Calculated properties

Formula	Space group	System	experiment	Theory	Remark	Result
Zn₂MgO₃	I-4m2, #119	at 2 GPa	Zn2MgO3 (alloy, P63mc): band gap = 3.99 eV (film, optical transmission)	AM05	-	calculated smallest valence-to-conduction band gap at the same k-point 1.588 eV
InSc₂N₃	P-3m1, #164	at 4 GPa	-	GW (G₀W₀@PBE)	-	calculated smallest valence-to-conduction band gap at the same k-point 3.095 eV
InSb₃S₂Te₄	P1, #1	-	-	HSE06+D3(BJ)	-	calculated smallest valence-to-conduction band gap at the same k-point 1.017 eV; hole eff. mass (directional harmonic avg.) 0.276 m0
C₁₀H₈N₂S₂	P2₁/c, #14	at 4 GPa	-	HISS	-	calculated smallest valence-to-conduction band gap at the same k-point 3.711 eV; hole eff. mass (directional harmonic avg.) 1.111 m0
C₆H₁₂Se₂	P-1, #2	at 1.5 GPa	-	rVV10	-	calculated smallest valence-to-conduction band gap at the same k-point 1.687 eV
carbon disulfide (CS₂)	P4₂/mnm, #136	at 0.5 GPa	-	HSE03	-	calculated smallest valence-to-conduction band gap at the same k-point 3.608 eV
CuCaTeF	P4/nmm, #129	-	-	WC	-	calculated smallest valence-to-conduction band gap at the same k-point 1.590 eV
ordered Hf₀.₅Zr₀.₅O₂	I-4m2, #119	at 2.5 GPa	-	WC	-	calculated smallest valence-to-conduction band gap at the same k-point 4.259 eV
AgZnInTe3	Cm	-	-	mBJ	-	calculated smallest valence-to-conduction band gap at the same k-point 0.920 eV
As₃N₅	C2/c, #15	at 15 GPa	-	HSE12	-	calculated smallest valence-to-conduction band gap at the same k-point 3.259 eV
SnSi5N8	I-4	-	-	TASK	-	calculated smallest valence-to-conduction band gap at the same k-point 4.813 eV
rhombohedral BaBiO3	R-3	+2.25% biaxial strain in the (11-20) plane, other dimensions held	-	HSE06	doubtful: the cells may differ in a second way, such as a distortion that only some of them made, so their differences needn't come from the stated change	calculated smallest valence-to-conduction band gap at the same k-point 1.958 eV; E(ε) − E(0) 11.74 meV atom⁻¹